r2SCAN+U+rVV10 gives the cesium cadmium manganese chloride CsCdMnCl5 (space group C2/c, monoclinic) an atomic volume of 29.8 Å³ per atom.
r2SCAN+U predicts that Cs4CdNi3F12 (space group R-3m) (remark: without LO-TO splitting) has a highest Γ-point phonon frequency of 485 cm⁻¹.
r²SCAN predicts that the lanthanum zirconium nitride La3ZrN4 (space group P6_3/mmc, hexagonal) has a formation enthalpy of -1.48 eV per atom.
r²SCAN gives La2Si2O7 (space group C2/m, monoclinic) (remark: elastically unstable) a calculated density of 4.58 g/cm3. As measured, La2Si2O7 (monoclinic, P21/c) has a density of 4.85 g/cm³.
DFT-LDA predicts that Mo3WO8 (space group Pm-3m) (remark: doubtful: a missing or small moment may come from starting with too little spin, or none) has an electronic density of states near the Fermi level (within about 0.4 eV) of 0.664 states/eV per atom, a spin polarization P close to the Fermi level of -23.71 % and a max. atomic spin moment m_s of 1.385 Bohr magnetons.
PET-OMAD-S (machine-learned potential) gives the neutral Mg_i defect in MgIn7 intermetallic (space group Fm-3m, cubic) (supercell of 32 atoms, under magnesium-rich conditions) an E_f of 0.84 eV.
r²SCAN predicts that Zr5Si2Sb2 (space group Cmce) has a Si–Si nearest-neighbor distance of 2.54 Å, a nearest-neighbour bond length d(Zr–Si) of 2.78 Å and a nearest-neighbour bond length d(Zr–Sb) of 2.94 Å.
r²SCAN predicts that YPd2Ga (space group R-3m) has a 450 nm reflectance of 40 %, a 550 nm reflectance of 48 %, a 633 nm reflectance of 59 % and a 650 nm reflectance of 61 %.
r²SCAN gives Zr5CSb3 (space group P63/mcm) a rigidity modulus of 67.2 GPa, a Young modulus of 171 GPa, a Poisson ratio of 0.27, a calculated density of 7.70 g/cm3, a bulk modulus B of 123 GPa and an A_U of 0.09.
r²SCAN predicts that the lanthanum yttrium silver sulfide La2YAgS5 (space group Cmc2_1, orthorhombic) has an n-type DOS effective mass of 0.87 m₀, a N_c at 300 K of 2e+19 per cm³, an energy difference between the first and second conduction bands of 0.56 eV, a hole effective mass m_p* of 0.72 m₀, a valence band DOS mass of 0.92 m₀ and an effective density of states in the valence band at 300 K of 2.2e+19 per cm³.
r2SCAN+rVV10 predicts that C12H22CdCl2N4S2 (space group P-1, triclinic) has an energy above the hull (EAH) of 141 meV atom⁻¹, an E_coh per atom of 4.26 eV per atom and a calculated density of 1.75 g/cm3.
vdW-DF2 gives MnN2Se2 (space group P-3m1, trigonal) (ε_biax = -1.5% in the (0001) plane) an electronic density of states near the Fermi level (within about 0.2 eV) of 0.268 states/eV per atom, a spin polarization P close to the Fermi level of -49.77 % and a max. atomic spin moment m_s of 2.718 Bohr magnetons.
GGA-PBEsol gives Li3ClIBr (space group Cc, monoclinic) a polycrystalline shear modulus in the Voigt-Reuss-Hill approximation of 6.34 GPa, a Young's modulus (Voigt–Reuss–Hill average) of 17.23 GPa, a highest Γ-point phonon frequency of the simulation cell of 367.6 cm⁻¹, a ΔH_mix relative to Li3ClI2 (Imm2) and Li3ClBr2 (Imm2) of 2.491 meV atom⁻¹, a Hill-averaged Poisson ratio of 0.359 and an aggregate compressional wave velocity V_P of 3.153 km/s.
r2SCAN+rVV10 gives amorphous 94SiO2-6GeO2 (mol%) (remark: a learned potential made the glass; the cells have voids) a mass density (ρ) of 2.28 g/cm3.
r²SCAN gives the (001) surface of strontium niobium oxide SrNbO3 (space group Pnma, orthorhombic) (terminated by 2 O, with O beneath) an E_surf of 1.44 J/m².
r2SCAN+D3(BJ) predicts that a two-dimensional (2D) nanosheet of Sb2S3 (space group P2_1/c, monoclinic) (1-layer slab) has a cleavage energy E_cl of 0.34 J/m².
r²SCAN predicts that CaCu2Al5 intermetallic (space group Immm, orthorhombic) has a Cu 3d orbital occupancy per atom of 9.7, an occupied Cu 3d band center relative to the Fermi level of -4.23 eV, an Al 3p orbital occupancy per atom of 2.4 and an occupied Al 3p band center relative to the Fermi level of -3.68 eV.
r2SCAN+rVV10 predicts that I4/mmm TaNi2(110) on Im-3m Nb(110) has a separation work of 4.54 J/m², a shortest film–substrate distance of 2.62 Å and a ΔΦ (TaNi2 relative to Nb) of 0.15 eV.
GGA-PBEsol predicts that RhAuSn2 intermetallic (space group P-3m1, trigonal) (at the lattice parameters of NiAuSn2) has an electronic density of states near the Fermi level (within about 0.2 eV) of 0.389 states/eV per atom, a mean Fermi speed of 9.126 10⁵ m/s, a direction-averaged Drude plasma frequency of 7.163 eV, an ab-plane unscreened plasma frequency of 7.926 eV, an intraband plasma energy for polarisation parallel to the c axis of 5.319 eV and an orientationally averaged ρλ figure of merit of 9.591 10⁻¹⁶ Ω m².
HSEsol gives A15 Nb3Pb a formation enthalpy of -0.04 eV per atom. When it is measured, the formation enthalpy is -41.6 kJ/mol (high-temperature direct synthesis calorimetry).
evGW0@PBEsol gives the Te_Si defect in Ba3SiO5 (space group I4/mcm, tetragonal) (sublattice concentration 1/4) a calculated width of the largest electronic gap close to E_F of 4.105 eV and a calculated occupied-unoccupied gap of 4.105 eV.
r²SCAN gives Cr3Ni2Rh6 intermetallic (space group P-1, triclinic) a V_zz(Ni) of 0.89 ×10²¹ V/m², a η_Q(Ni) of 0.23, an absolute value of eQV_zz/h at the nickel nucleus of 3.49 MHz and a max. NQR freq. (Ni) of 1.76 MHz.
r²SCAN gives Au a ρ(300 K) of 2.9 μΩ cm. When it is measured, the resistivity is 2.22 μΩ cm (fcc).
r2SCAN+U gives CuFeO(AsO4) (space group Pnma, orthorhombic) a rigidity modulus of 47 GPa and a Young modulus of 125 GPa.
r²SCAN gives Rh5CuAl4 (space group P4/mmm) a spectral extent of optical hyperbolicity of 0.00 eV and an average interband ε₂ between 800 and 2500 nm of 29.
r2SCAN+rVV10 predicts that Na2PbCeBr8 (space group P2/m) has a calculated energy band gap of 0.26 eV.
r2SCAN+U predicts that Y2CoGeO6 (space group P2_1/c, monoclinic) has an n-type DOS effective mass of 26 m₀, a N_c at 300 K of 3.3e+21 per cm³, a CB1–CB2 separation within the CBM spin channel of 0.00 eV, a hole effective mass m_p* of 3.6 m₀, a valence band DOS mass of 3.5 m₀ and an effective density of states in the valence band at 300 K of 1.7e+20 per cm³.
r²SCAN predicts that Nb5PdPt4 intermetallic (space group P4/mmm, tetragonal) has a rigidity modulus of 114 GPa, a Young modulus of 294 GPa, a Poisson ratio of 0.29, a calculated density of 13.9 g/cm3, a bulk modulus B of 238 GPa and an A_U of 1.1.
r2SCAN+rVV10 gives the cesium bismuth tin bromide CsBiSnBr6 (space group P312, trigonal) an absolute value of eQV_zz/h at the bromine nucleus of 123 MHz and a max. NQR freq. (Br) of 70.5 MHz.
r2SCAN+U ΔSCF, scaled to measurement predicts that La3GdO4Cl4 (space group Pmm2, orthorhombic) has an estimated lowest 4f→5d absorption energy of Ce³⁺ of 3.90 eV.
r²SCAN predicts that MnRhGa2 intermetallic (space group P4/mmm, tetragonal) has an interband part of Im ε(ω) at a photon energy of 3 eV of 12 and an interband part of Im ε(ω) at a photon energy of 5 eV of 8.3.
r²SCAN gives the yttrium manganese copper carbide Y2Mn4Cu3C3 (space group C2/c, monoclinic) a Bader volume averaged over Y sites of 13.8 Å³, a Bader volume averaged over Mn sites of 10.8 Å³, a Bader volume averaged over Cu sites of 16.9 Å³ and a Bader volume averaged over C sites of 11.3 Å³.